Simulation summary

At the r2SCAN0 level, C20H20S2 (space group No. 2) (under 0.5 GPa) shows a calculated smallest direct gap of 4.233 eV.

According to PBEsol+D3(BJ), GaAlSe2 (space group No. 187) (ε_biax = -3% in the (0001) plane, all other strains zero) has a calculated smallest direct gap of 2.008 eV.

According to PBEsol, β-NaS (+2% biaxial strain parallel to (0001)) has a calculated smallest direct gap of 1.313 eV.

At the LMBJ level, CaN6 (space group No. 70) (-3.6% biaxial strain parallel to (100)) shows a calculated smallest direct gap of 4.556 eV.

According to GW (G0W0@HSE06), In3AlSb4 (space group No. 6) has a calculated smallest direct gap of 0.847 eV.

In the lab, Cd0.5Zn0.5S0.5Se0.5 (wurtzite, P63mc) shows a band gap of 2.43 eV (film, 300 K, optical transmission). According to PBE0, CdZnSSe (space group No. 160) (-4.5% [0001] uniaxial strain, lateral dimensions fixed) has a calculated smallest direct gap of 2.523 eV.

According to HSE06, BaCdS2O8 (space group R-3) has a calculated smallest direct gap of 6.707 eV.

According to HSE12s+SOC, Ca4Mg2Sb3As (space group No. 8) has a calculated smallest direct gap of 1.589 eV.